Simulation summary

With r2SCAN+D4, we obtain for HfNI (hafnium nitride iodide) (P21/m) (orbitals: Hf I N) an E_exfol of 10.1 meV/Å², a relative Hf-s weight at the valence band edge of the isolated layer of 0.0 %, a contribution of hafnium d orbitals to the top of the valence band of an isolated single layer of 2 %, a relative I-s weight at the valence band edge of the isolated layer of 0.0 %, a proportion of iodine p states at the top of the valence band of a free-standing single layer of 83 % and a relative N-s weight at the valence band edge of the isolated layer of 0.0 %.
With GFN1-xTB (tight binding), we obtain for SnSi3 (P3m1) a mean atomic volume of 24.1 Å³/atom.
Calculations on rock-salt RbF (Fm-3m) with the RPA on the volume (on PBEsol's orbitals) yield a RPA atomic volume of 22.28 Å³/atom. In the lab, it shows a volume of 22.43 Å³/atom (diffraction).
With r2SCAN, we obtain for ordered Ba0.5Ca0.5SO4 (P-3m1) a magnetization M of 0.00 μB per atom.
With HSE06@PBE, we obtain for CaZn2P2 (P-3m1) (at 10 GPa) a calculated lowest direct band-gap energy E_dir of 2.169 eV.
Calculations on Ca2Hg2Te (R-3m) with r2SCAN, from the Fermi surface yield an average Drude plasma frequency of 3.13 eV.
Calculations on KInCl3 (P312) with r2SCAN yield a magnetization M of 0.00 μB per atom.
Calculations on LiMgSbO4 (C2/m) with r2SCAN yield a volumetric mass density of 4.66 g/cc and a cohesive energy of 4.55 eV per atom.
Calculations on rock salt cadmium telluride with r2SCAN+rVV10 yield a volumetric mass density of 7.22 g/cc, a decomposition energy ΔEd (compound minus competing phases) of 119 meV/atom, a cohesive energy of 2.31 eV per atom and a DOS(EF) of 0.42 per eV per atom. When CdTe (F-43m) is measured, the cohesive energy is 99 kcal/mol, or 2.15 eV per atom. When CdTe (cubic, F-43m) is measured, the density is 5.85 g/cm³.
With r2SCAN+U+rVV10 fit to orders, we obtain for Li3Ni4O7 (R3) a magnon bandwidth W from a fit to the energies of magnetic configurations of 260 meV.
With PBEsol, at 300 K with vibrations, we obtain for the Mg-Ni-Ga compound MgNiGa (Imma) a PBEsol volume at 300 K including vibrational effects of 14.53 Å³/atom.
Calculations on scheelite-type sodium perrhenate with r2SCAN yield a maximum zone-center phonon frequency without the nonanalytic correction of 991 cm^-1, a phonon frequency ω of the strongest Raman-active mode with 700 < ω < 1400 cm⁻¹ of 985 cm^-1, a dS/dΩ of the strongest Raman line within 700–1400 cm⁻¹ of 292.0 10⁻⁹ per cm and steradian, a total Raman efficiency S_tot in the 700–1400 cm⁻¹ window without LO lines of 368.5 10⁻⁹ per cm and steradian and an area of the dominant Raman band in the 700–1400 cm⁻¹ window normalised to the whole-spectrum area of 37 %.
Calculations on Hf3GeO8 (P1) with r2SCAN yield a volumetric mass density of 9.17 g/cc, a decomposition energy ΔEd (compound minus competing phases) of 53 meV/atom and a cohesive energy of 7.07 eV per atom.
Calculations on Ni4Ga5 (R-3m) with PBE yield a formation enthalpy of -0.36 eV per atom.
Calculations on AuNbO2Br4 (P42/mmc) with r2SCAN+rVV10 yield a magnetization M of 0.02 μB per atom.
With r2SCAN+rVV10, we obtain for Zn2SbP2I (C2/c) a calculated minimum direct band gap of 2.00 eV.